Simulation summary

When a (101̄0) slab of intermetallic CaLaNi₄ (#186) (nonmagnetic calculation) is calculated with r²SCAN, the work function is 2.7 eV.
We ran GGA-PBE on ordered Ba₀.₇₅Ca₀.₂₅S (#221) and found that its formation energy is -2.1 eV/atom.
When YBi2O4I (P4/mmm) is calculated with GGA-PBE, the density is 7.64 g/cm³, the energy above competing phases is -41 meV/atom and the cohesive energy is 4.79 eV/atom.
We ran GGA-PBEsol on cubic KTaO₃ (at 4 GPa) and found that its bulk modulus is 222 GPa. In experiments on KTaO3 (cubic perovskite, Pm-3m) at ambient pressure, the bulk modulus is 235 GPa (adiabatic).
We ran r²SCAN on intermetallic CsAu₂GaAl (#129) and found that its density is 6.87 g/cm³, its energy above competing phases is 127 meV/atom, its cohesive energy is 3.07 eV/atom and its states at Fermi level is 0.36 per eV per atom.
We ran PET-OMAD on CaZrN2 (R-3m) and found that its rise of pressure for each kelvin at fixed volume and 300 K by a learned potential is 4.26 MPa/K.
We ran PET-OMAD-S (machine-learned potential) on intermetallic ZrCu₂Zn (#225) (remark: without LO-TO splitting) and found that its highest zone-center phonon is 224 cm-1.
When ordered SrSe₀.₅S₀.₅ (#166) is calculated with HSE, the magnetic moment is 0.0 μB/atom.
We ran PBE0 on LaHCl₂ (#194) and found that its band gap by PBE0 is 6.43 eV.
When intermetallic KNaPt₅Cu₂ (#166) is calculated with r²SCAN, the density is 12.36 g/cm³, the cohesive energy is 4.49 eV/atom and the states at Fermi level is 0.44 per eV per atom.
We ran PET-MAD-S 1.6+D3(BJ) (machine-learned potential) on an ultrathin sheet of ordered Bi₂S₁.₅Te₁.₅ (#12) (1 monolayer) and found that its cleavage energy is 0.3 J/m2.
We ran r²SCAN on intermetallic YZrSn (#62) (nonmagnetic calculation) and found that its bulk modulus is 79 GPa.
When rutile SnO₂ (biaxial ε_∥ = -1.5%, (001) plane) is calculated with GGA-PBEsol, the theoretical band gap is 1.1 eV. As measured, unstrained SnO2 (rutile, P42/mnm) has a band gap of 3.7 eV.
When BaZn2Al2 (I4/mmm) is calculated with r2SCAN+rVV10, the density is 4.88 g/cm³, the energy above competing phases is 3 meV/atom, the cohesive energy is 2.90 eV/atom and the states at Fermi level is 0.39 per eV per atom.
When TiAl2Ru3 (P4/mmm) is calculated with GGA-PBEsol, the lowest optical phonon at the zone centre (negative if imaginary) is 121.1 cm⁻¹, the resistivity from phonons at 300 K (in the basal plane) is 10.52 μΩ cm, the resistivity from phonons at 300 K (along c) is 13.28 μΩ cm, the electron-phonon coupling constant λ is 0.389 and the electrons' mean free path at 300 K is 8.069 nm.
We ran r²SCAN on Sr₂Sb₂O₂S₃ (#5) and found that its theoretical band gap is 1.8 eV. Experimentally, Sr2Sb2O2S3 (P21/c) has a band gap of 2.44 eV (powder, diffuse reflectance).
We ran r2SCAN+D4 on ZnGeClF3 (Pmn21) (remark: without LO-TO splitting) and found that its highest zone-center phonon is 537 cm-1.
We ran r²SCAN on kotulskite (PdTe) (#194) and found that its magnetic moment is 0.0 μB/atom.
When mackinawite (FeS) (P4/nmm) (no spin) is calculated with r²SCAN, the density is 4.39 g/cm³, the cohesive energy is 4.12 eV/atom and the states at Fermi level is 0.405 per eV per atom. As measured, FeS (mackinawite, P4/nmm) has a density of 4.3 g/cm³ (natural mineral, minor Ni, calculated from X-ray cell). As measured, FeS (phase not stated) has a cohesive energy of 792 kJ/mol (heats of formation).
When intermetallic Co₂IrGa₂ (#123) is calculated with LDA, the formation energy is -0.3 eV/atom.
We ran r²SCAN on the sodium nitride NaN₃ (#166) and found that its electron effective mass is 1.49 m_e.
When cubic BAs (#216) (biaxial ε_∥ = -1.5%, (001) plane) is calculated with GGA-PBEsol, the hole mass (harmonic mean over directions) is 0.227 m_e, the energy relative to the unstrained cell is 6.614 meV/atom and the mean in-plane stress, positive in tension is -4.972 GPa.
When TlLuS2 (P63/mmc) is calculated with r2SCAN+rVV10, the density is 7.51 g/cm³ and the cohesive energy is 4.96 eV/atom.
When CaF2 (Fm-3m) (+2% biaxial strain in the (111) plane, other dimensions held) is calculated with LDA, the electron effective mass is 0.55 m_e.